DFT results

## Ag2Zn3 (R-3m)
DFT (r2SCAN) results
volume: 15.2 Å³/atom

## ZrCu7Al5 (Imm2)
DFT (r2SCAN) results
volume: 13.6 Å³/atom

## Sc6C3S (P21/m)
DFT (r2SCAN) results
volume: 16.6 Å³/atom

## Y5Rh3 (P4/ncc)
DFT (r2SCAN) results
volume: 23.6 Å³/atom

## skutterudite rhodium triantimonide
PBE0 results
volume: 24.7 Å³/atom
measured: volume = 24.59 Å³/atom (diffraction)

## SnBi (Fmmm)
r2SCAN+rVV10 results
volume: 30.3 Å³/atom

## CuPd5 (R32)
EAM (force field) results
volume: 14.4 Å³/atom

## Co3AlS4 (I-42m)
DFT (r2SCAN) results
volume: 18.3 Å³/atom

## PdAuAl2 (C2/m)
DFT (r2SCAN) results
volume: 16.0 Å³/atom

## Ti2AuGa (I4/mmm)
DFT (r2SCAN) results
volume: 16.3 Å³/atom

## V4ZnC2P (P-6m2)
DFT-PBEsol results
volume: 11.2 Å³/atom

## ErAsTe (Pnma)
r2SCAN+rVV10 results
volume: 24.3 Å³/atom
measured: volume = 24.27 Å³/atom (153 K, diffraction)

## α-CF4 (C2/c), at 2 GPa
r2SCAN+D3(BJ)-ATM results
volume: 10.9 Å³/atom
measured: CF4 (C2/c) at ambient pressure: volume = 13.32 Å³/atom (diffraction)

## MgTa0.714Bi1.286O6 (P42/mnm), random alloy
DFT (r2SCAN) results
volume: 12.2 Å³/atom

## Y2MnRu2 (Immm)
DFT-PBEsol results
volume: 19.0 Å³/atom

## Au2Ag3Zn6 (C2/m)
DFT-PBEsol results
volume: 16.1 Å³/atom

## Hf2BiN (P63/mmc)
DFT (r2SCAN) results
volume: 17.6 Å³/atom

## BaSrAsSbO6 (Cm)
DFT-PBEsol results
volume: 13.7 Å³/atom

## In5.333Sc0.667WO12 (R-3), random alloy
DFT (r2SCAN) results
volume: 12.2 Å³/atom

## Hg2Pt2Ga (C2/c)
PET-OMat-S (machine-learned potential) results
volume: 19.8 Å³/atom

## ScHf3(CN2)3N3 (P21)
r2SCAN+rVV10 results
volume: 13.1 Å³/atom

## LuFeC2 (P4/nmm)
rVV10 results
volume: 11.1 Å³/atom

## Cs2ReF2I4 (I4/mmm)
DFT-PBEsol results
volume: 37.7 Å³/atom

## Rb2CePaTe4 (P2/m)
r2SCAN+rVV10 results
volume: 38.8 Å³/atom